Q: What does hybrid DFT (HSE06) give for half-Heusler PtTiGe (F$\bar{4}$3m) (shear strain of +2.4% between the [001] and [110] directions)?
A: The theoretical VBM–CBM gap is 1.56 eV.

Task: estimate the r2SCAN+U result for ferroelectric lithium metatantalate (R3c).
Answer: theoretical VBM–CBM gap 4.35 eV
Experimentally, it has a band gap of 4.71 eV (UV absorption edge).

Q: What does hybrid DFT (HSE06) give for hexagonal Mn$_{2}$SrBaO$_{6}$ (P6$_{3}$/mmc)?
A: The theoretical VBM–CBM gap is 3.44 eV.

Q: What does GW (G₀W₀@r2SCAN) give for rhombohedral cesium beryllium borate fluoride (R32)?
A: The theoretical VBM–CBM gap is 9.64 eV.
As measured, it has an optical gap of 8.23 eV (UV absorption edge).

Task: estimate the hybrid DFT (HSE06) result for monoclinic Be$_{2}$PN$_{3}$ (Cc).
Answer: theoretical VBM–CBM gap 4.96 eV

Q: What does DFT (r2SCAN) give for rhombohedral ZrScPSe (R3m)?
A: The theoretical VBM–CBM gap is 0.00 eV.

Q: What does DFT (r2SCAN) give for monoclinic AlZn$_{11}$Ca (C2/m)?
A: The theoretical VBM–CBM gap is 0.00 eV.

Task: estimate the HLE17 result for an ultrathin sheet of orthorhombic SnZrS$_{4}$ (Pmn2$_{1}$) (thickness of 2 layers).
Answer: theoretical VBM–CBM gap 0.69 eV

Q: What does hybrid DFT (HSE06) give for monoclinic AuAgV (Cm) (periodic 1/1 multilayer)?
A: The theoretical VBM–CBM gap is 0.00 eV.

Task: estimate the hybrid DFT (HSE06) result for orthorhombic NpBa$_{2}$Se$_{4}$ (Pbam).
Answer: theoretical VBM–CBM gap 1.95 eV

Task: estimate the DFT (r2SCAN) result for PdAgSn2 (P-3m1).
Answer: theoretical VBM–CBM gap 0.00 eV

Q: What does hybrid DFT (HSE06) give for orthorhombic BeY$_{2}$O$_{4}$ (Pnma)?
A: The theoretical VBM–CBM gap is 5.79 eV.

Q: What does r2SCAN+rVV10 give for orthorhombic AlInBa$_{2}$Te$_{5}$ (Cmc2$_{1}$)?
A: The theoretical VBM–CBM gap is 1.04 eV.

Task: estimate the r2SCAN+rVV10 result for monoclinic Tl$_{5}$CsBr$_{6}$ (C2/m).
Answer: theoretical VBM–CBM gap 2.85 eV

Q: What does DFT (r2SCAN) give for orthorhombic InSc$_{3}$O$_{2}$ (Pmmn)?
A: The theoretical VBM–CBM gap is 0.00 eV.

Q: What does DFT (r2SCAN) give for rhombohedral GaRh$_{2}$Ba (R$\bar{3}$m)?
A: The theoretical VBM–CBM gap is 0.00 eV.

Task: estimate the hybrid DFT (HSE06) result for monoclinic InNa$_{2}$KCl$_{4}$ (P2/m).
Answer: theoretical VBM–CBM gap 3.64 eV

Task: estimate the hybrid DFT (HSE06) result for monoclinic Fe$_{2}$Mn$_{5}$S$_{8}$ (P2).
Answer: theoretical VBM–CBM gap 1.85 eV

Task: estimate the hybrid DFT (HSE06) result for triclinic AgC$_{4}$NH$_{3}$I (P$\bar{1}$).
Answer: theoretical VBM–CBM gap 2.58 eV
Experiment gives it an optical gap of 2.92 eV (powder, diffuse reflectance).

Task: estimate the DFT (r2SCAN) result for monoclinic AlBiS$_{2}$ (C2/c).
Answer: theoretical VBM–CBM gap 0.00 eV

Q: What does DFT (r2SCAN) give for La2Pt6CuB (R-3m)?
A: The theoretical VBM–CBM gap is 0.00 eV.

Q: What does DFT (r2SCAN) give for tetragonal CuMg$_{4}$Si (I422)?
A: The theoretical VBM–CBM gap is 0.00 eV.

Task: estimate the DFT (LDA) result for AlGa2As2Sb (P3m1).
Answer: theoretical VBM–CBM gap 0.00 eV

Q: What does DFT (PBEsol) give for orthorhombic Fe$_{4}$Mn (Fmmm)?
A: The theoretical VBM–CBM gap is 0.00 eV.

Q: What does hybrid DFT (HSE06) give for trigonal SmCs$_{3}$Sb$_{2}$O$_{6}$ (P$\bar{3}$m1) (remark: 4f levels left out)?
A: The theoretical VBM–CBM gap is 3.90 eV.

Task: estimate the hybrid DFT (HSE06) result for C6H8BaO10S2 (P-1).
Answer: theoretical VBM–CBM gap 4.33 eV

Q: What does r2SCAN+rVV10 give for monoclinic C$_{7}$H$_{9}$N$_{3}$S (P2$_{1}$/c)?
A: The theoretical VBM–CBM gap is 3.46 eV.

Q: What does HSEsol give for orthorhombic CsLuAsO$_{4}$F (Pna2$_{1}$)?
A: The theoretical VBM–CBM gap is 6.13 eV.

Task: estimate the BEEF-vdW result for L12-ordered Pt$_{3}$Cr.
Answer: theoretical VBM–CBM gap 0.00 eV

Q: What does hybrid DFT (HSE06) give for rhombohedral Ba$_{2}$CsIO$_{6}$ (R$\bar{3}$)?
A: The theoretical VBM–CBM gap is 4.50 eV.

Task: estimate the hybrid DFT (HSE06) result for rhombohedral GdRbTeSe (R3m).
Answer: theoretical VBM–CBM gap 2.10 eV

Q: What does r2SCAN0 give for monoclinic C$_{4}$H$_{9}$PO$_{4}$S (Pc)?
A: The theoretical VBM–CBM gap is 6.34 eV.